r2SCAN run on Nb3Ba4O12 (P6_3mc, #186) finished: atomic volume = 15 A^3/atom
r2SCAN run on Al2InBP4 (Amm2, #38) finished: atomic volume = 19 A^3/atom
r²SCAN+U run on LuCeLi2F8 (I-4, #82) finished: atomic volume = 12 A^3/atom
r²SCAN+rVV10 run on Cs6HgBr5 (C2/m) finished: atomic volume = 48 A^3/atom
PBEsol run on hexagonal ZnS finished: atomic volume = 19 A^3/atom; vs measured: volume 19.81 Å³/atom (diffraction)
r²SCAN+U run on VGaO4 (Cmcm, #63) finished: atomic volume = 11 A^3/atom
HSE06 run on SrLa2SnO6 (R3), -1% biaxial strain in the (0001) plane finished: atomic volume = 16 A^3/atom
PET-OMat-S (machine-learned potential) run on Ni3B2 (Imma, #74) finished: atomic volume = 9 A^3/atom
WC run on Sc2MoO6 (I-42m) finished: atomic volume = 12 A^3/atom
r²SCAN+rVV10 run on elpasolite HoNaCs2Cl6 finished: atomic volume = 30 A^3/atom
r2SCAN run on CuIrAl4 (P4/mmm), 1 + 1 superlattice finished: atomic volume = 16 A^3/atom
r2SCAN run on GaIn3P2Sb2 (C2/m, #12) finished: atomic volume = 23 A^3/atom